{"formula": "CoMnO3(OH)", "sg": "P21", "xc": "r2SCAN+rVV10", "average volume per atom [Å³ per atom]": 7.7}
{"formula": "Cu2ScGaO4", "sg": "R-3m", "case": "2 + 2 superlattice", "xc": "MACE-MPA-0 (machine-learned potential)", "average volume per atom [Å³ per atom]": 12.4}
{"formula": "tetragonal Ni2Ba6O9", "sg": "I4/m", "xc": "r2SCAN+U", "average volume per atom [Å³ per atom]": 17.9}
{"formula": "monoclinic SO3Cl2", "sg": "P2_1", "xc": "rev-vdW-DF2", "average volume per atom [Å³ per atom]": 20.4}
{"formula": "cubic Os3RuSi4", "sg": "Im-3m", "xc": "LDA", "average volume per atom [Å³ per atom]": 12.3}
{"formula": "tetragonal TiHfN", "sg": "P-42_1m", "case": "SL with (m, n) = (2, 2)", "xc": "SevenNet-l3i5 (machine-learned potential)", "average volume per atom [Å³ per atom]": 14.1}
{"formula": "Hf2TlC", "sg": "P63/mmc", "xc": "r²SCAN", "average volume per atom [Å³ per atom]": 17.8}
{"formula": "orthorhombic RhTcNb2As2", "sg": "Pmc2_1", "xc": "r²SCAN", "average volume per atom [Å³ per atom]": 15.5}
{"formula": "tetragonal SnZnCu2Se2S2", "sg": "P-4", "case": "SL with (m, n) = (2, 2)", "xc": "PBEsol", "average volume per atom [Å³ per atom]": 21.0}
{"formula": "rhombohedral MgLi2Si", "sg": "R-3m", "xc": "r²SCAN", "average volume per atom [Å³ per atom]": 16.8}
{"formula": "rhombohedral ordered AgBiSe0.5S1.5", "sg": "R-3m", "xc": "r²SCAN", "average volume per atom [Å³ per atom]": 23.1}
{"formula": "rhombohedral CdPO3F", "sg": "R-3", "xc": "r2SCAN+rVV10", "average volume per atom [Å³ per atom]": 13.4}
{"formula": "trigonal Cu3CsO2", "sg": "P-3m1", "xc": "r²SCAN", "average volume per atom [Å³ per atom]": 21.0, "observed": "volume = 21.65 Å³/atom (diffraction)"}
{"formula": "trigonal PtRb2Ge2", "sg": "P-3m1", "xc": "SevenNet-l3i5+D3(BJ) (machine-learned potential)", "average volume per atom [Å³ per atom]": 40.3}
{"formula": "rock salt niobium carbide", "case": "at a pressure of 1.5 GPa", "xc": "PBEsol", "average volume per atom [Å³ per atom]": 11.0, "observed": "NbC (Fm-3m) at ambient pressure: volume = 11.16 Å³/atom (diffraction)"}
{"formula": "alpha-NaFeO2-type potassium bismuth sulfide", "xc": "PET-OMat-S (machine-learned potential)", "average volume per atom [Å³ per atom]": 27.8, "observed": "volume = 27.18 Å³/atom (293 K, diffraction)"}